First-principles data

- Fe₆Ge₃Sc₂ (P6̄2m, hexagonal): HSE06 computed band gap 0.0 eV
- Cs3CaPb2Cl9 (P-3m1): HSE06 computed band gap 4.2 eV
- As₂O₆U (C2/m, monoclinic): HSE06 computed band gap 3.1 eV
- Bi₂K₃Te₆Y (C2/m, monoclinic): HSE06 computed band gap 2.3 eV
- AsRhSr₂ (P2₁/m, monoclinic): HSE06 computed band gap 0.2 eV
- Li5HF4 (R-3m): PBEsol computed band gap 5.1 eV
- (010) Ag₂F₅Zn surface (Cmcm, orthorhombic), 10.8 Å thin film: HISS computed band gap 0.0 eV
- GeLi₂O₃ (Cmc2₁, orthorhombic): HSE06 computed band gap 5.7 eV [measured: optical gap 6.0 eV]